Calculated properties

CoGa2O7Sr2 (P-421m, tetragonal) by HSE06 -> calculated lowest direct bandgap 2.72 eV, density 4.57 g/cm³
RbK5O2Cl2 (Amm2) by HSE06 -> calculated lowest direct bandgap 2.32 eV
AlN5SiTh2 (Ima2, orthorhombic) by HSE06 -> calculated lowest direct bandgap 2.91 eV
DyLiSe2 (R-3m, rhombohedral) by HSE06 (remark: 4f levels left out) -> calculated lowest direct bandgap 3.59 eV
CsNb3O10Pb2 (Pmc21, orthorhombic) by r2SCAN -> calculated lowest direct bandgap 2.65 eV
LiZn4GaO6 (C222) by HSE06 -> calculated lowest direct bandgap 3.12 eV
LiO4Rb2V (Cmc21, orthorhombic) by HSE06 -> calculated lowest direct bandgap 5.68 eV
I2SnY2 (P-3m1, trigonal), non-spin-polarized by r2SCAN -> calculated lowest direct bandgap 0.71 eV
cubic O4SnW by HSE06 -> calculated lowest direct bandgap 4.62 eV [experiment: band gap 2.7 eV (β, approximate)]
H6Li2Pd (Fm-3m, cubic) by HSE06 -> calculated lowest direct bandgap 4.83 eV
CuScSe2 (C2/m, monoclinic) by HSE06 -> calculated lowest direct bandgap 1.61 eV
Br3CsSr (Pnma, orthorhombic) by HSE06 -> calculated lowest direct bandgap 5.88 eV
B2SeTe (P-3m1, trigonal) by HSE06+D3 -> calculated lowest direct bandgap 3.04 eV, density 5.33 g/cm³
GaTeI (Pnma) by HSE06 -> calculated lowest direct bandgap 2.41 eV
Li2O6SnTe (Pnn2, orthorhombic) by r2SCAN -> calculated lowest direct bandgap 3.09 eV [experiment: band gap 4.0 eV]
N6Na3O2Sc (C2/m, monoclinic) by HSE06 -> calculated lowest direct bandgap 5.20 eV
AgBr2Cu (P-42m, tetragonal) by HSE06 -> calculated lowest direct bandgap 2.23 eV
FO4SSb (P21/m, monoclinic) by r2SCAN+rVV10 -> calculated lowest direct bandgap 4.92 eV
CoCuO6Se2 (P21/c, monoclinic) by r2SCAN+U -> calculated lowest direct bandgap 1.36 eV
scheelite-type KO4Tc (I41/a, tetragonal) by PBE -> calculated lowest direct bandgap 3.43 eV
KOH·H2O (Cm, monoclinic) by r2SCAN+rVV10 -> calculated lowest direct bandgap 5.34 eV
MoO6W (Pmn21, orthorhombic) by HSE06 -> calculated lowest direct bandgap 3.64 eV
KH4IF4 (Amm2) by HSE06 -> calculated lowest direct bandgap 5.38 eV
AlCsO7P2 (P21/c, monoclinic) by HSE06 -> calculated lowest direct bandgap 7.55 eV